Task: estimate the DFT-LDA result for Al$_3$Ga$_4$Sb$_4$As$_3$ (space group Imm2, no. 44).
Answer: E$_{form}$ -0.22 eV/atom

Q: What does DFT-LDA give for Na$_2$K$_2$SiO$_4$ (space group C2/m, no. 12)?
A: The E$_{form}$ is -1.94 eV/atom.

Task: estimate the r2SCAN meta-GGA result for SnCu$_5$Pt$_6$ (space group Immm, no. 71).
Answer: E$_{form}$ -0.26 eV/atom

Q: What does r²SCAN0 give for AlNaGe (space group P4/nmm, no. 129)?
A: The E$_{form}$ is -0.27 eV/atom.

Q: What does r2SCAN meta-GGA give for SnPd$_4$Sc (space group C2/m, no. 12)?
A: The E$_{form}$ is -0.70 eV/atom.

Q: What does DFT-LDA give for ScNi2 (space group Fd-3m)?
A: The E$_{form}$ is -0.57 eV/atom.
As measured, ScNi2 (Fd-3m) has a formation enthalpy of -129 kJ/mol (by direct synthesis calorimetry).

Q: What does DFT (PBEsol) give for Cd2InPN4 (space group Pmn21)?
A: The E$_{form}$ is -0.15 eV/atom.

Q: What does vdW-DF-cx give for Ga$_3$CuK$_2$Se$_6$ (space group C2/c, no. 15)?
A: The E$_{form}$ is -0.79 eV/atom.

Q: What does r²SCAN+U give for chromium dioxide (CrO$_2$) (space group Pnma, no. 62)?
A: The E$_{form}$ is -2.00 eV/atom.
As measured, CrO2 (P42/mnm) has a formation enthalpy of -598 kJ/mol (298 K).

Task: estimate the r²SCAN+rVV10 result for PdBa$_3$Si$_5$ (space group P-62m, no. 189).
Answer: E$_{form}$ -0.63 eV/atom

Task: estimate the PET-OMAD-S (machine-learned potential) result for SnHgCu$_2$S$_3$Se (space group Cm, no. 8).
Answer: E$_{form}$ -0.31 eV/atom

Q: What does r2SCAN meta-GGA give for 4H-zinc sulphide?
A: The E$_{form}$ is -0.98 eV/atom.
As measured, ZnS (sphalerite, F-43m) has a formation enthalpy of -206 kJ/mol (298 K).

Task: estimate the r²SCAN+U result for Ca$_2$Mn(AsO$_4$)$_2$·2H$_2$O (space group P-1, no. 2).
Answer: E$_{form}$ -1.97 eV/atom

Q: What does DFT (PBEsol) give for ordered LiGa$_{1.5}$Al$_{0.5}$In (space group Immm, no. 71)?
A: The E$_{form}$ is -0.11 eV/atom.

Q: What does r2SCAN meta-GGA give for MoCuO$_3$ (space group P2$_1$/m, no. 11)?
A: The E$_{form}$ is -1.61 eV/atom.

Q: What does r2SCAN meta-GGA give for Ru$_4$MoHf$_5$ (space group P4/mmm, no. 123)?
A: The E$_{form}$ is -0.69 eV/atom.

Q: What does r2SCAN meta-GGA give for Er3Cu4Si4 (space group Immm)?
A: The E$_{form}$ is -0.69 eV/atom.

Task: estimate the r2SCAN meta-GGA result for AlTi$_2$Ho (space group P6$_3$/mmc, no. 194).
Answer: E$_{form}$ 0.07 eV/atom

Q: What does r2SCAN meta-GGA give for ZnPt$_2$Ti (space group Pmmn, no. 59)?
A: The E$_{form}$ is -0.90 eV/atom.

Q: What does DFT (PBEsol) give for In$_2$AuTi (space group P4/mmm, no. 123)?
A: The E$_{form}$ is -0.27 eV/atom.

Task: estimate the r2SCAN meta-GGA result for magnesium hexafluorogermanate (MgGeF$_6$) (space group R-3, no. 148).
Answer: E$_{form}$ -3.14 eV/atom

Task: estimate the r2SCAN meta-GGA result for In$_2$Ni$_4$LaCa (space group Pmm2, no. 25).
Answer: E$_{form}$ -0.35 eV/atom

Task: estimate the r²SCAN+rVV10 result for CuCaNa$_2$Br$_5$ (space group Cmc2$_1$, no. 36).
Answer: E$_{form}$ -1.61 eV/atom

Task: estimate the DFT-LDA result for CrScO$_4$ (space group I4$_1$/amd, no. 141) (started as I41/amd) (remark: doubtful: it includes the strain energy of another functional's geometry).
Answer: E$_{form}$ -2.78 eV/atom

Q: What does vdW-DF3-opt1 give for Zr2GeAsTe2 (space group P-4m2)?
A: The E$_{form}$ is -0.89 eV/atom.

Q: What does PET-MAD-S 1.6 (machine-learned potential) give for ZnCd$_5$S$_5$Se (space group P3m1, no. 156)?
A: The E$_{form}$ is -0.84 eV/atom.

Task: estimate the AM05 result for Zr2TaC2 (space group C2/c) (remark: doubtful: it includes the strain energy of another functional's geometry).
Answer: E$_{form}$ -0.75 eV/atom

Task: estimate the DFT (PBEsol) result for GaTiSi (space group Cmcm, no. 63).
Answer: E$_{form}$ -0.58 eV/atom

Q: What does r²SCAN+rVV10 give for FrAs$_2$ (space group C2/m, no. 12)?
A: The E$_{form}$ is -0.45 eV/atom.

Q: What does r²SCAN+rVV10 give for Zn$_3$Sr$_4$Sb$_8$ (space group I-42m, no. 121)?
A: The E$_{form}$ is -0.67 eV/atom.

Q: What does r²SCAN+rVV10 give for WSeS (space group P-3m1)?
A: The E$_{form}$ is -0.75 eV/atom.

Q: What does HSE06 hybrid DFT give for BiLu$_2$O$_2$ (space group I4/mmm, no. 139)?
A: The E$_{form}$ is -2.76 eV/atom.